DFT results

compound	space group	functional	E$_{form}$ [eV per atom]	lab value
La$_3$O$_4$	R$\bar{3}$m, no. 166	r²SCAN	-3.4	-
Mg2Zr2Zn	I4/mmm	N12	-0.1	-
rhombohedral perovskite lanthanum cobaltite	-	r2SCAN+rVV10	-2.6	formation enthalpy -1232 kJ/mol (powder, 298.15 K, acid solution calorimetry)
LiCe$_4$S$_5$	I4/m, no. 87	r²SCAN	-2.2	-
Au$_2$Ni$_3$AgIn$_2$	C222, no. 21	vdW-DF-cx	0.0	-
UFe3B2	P6/mmm	r²SCAN	-0.2	-
β-LiUO2(AsO4)	P-1	r²SCAN	-2.4	-
InGaAlSe3	Cm	rev-vdW-DF2	-0.6	-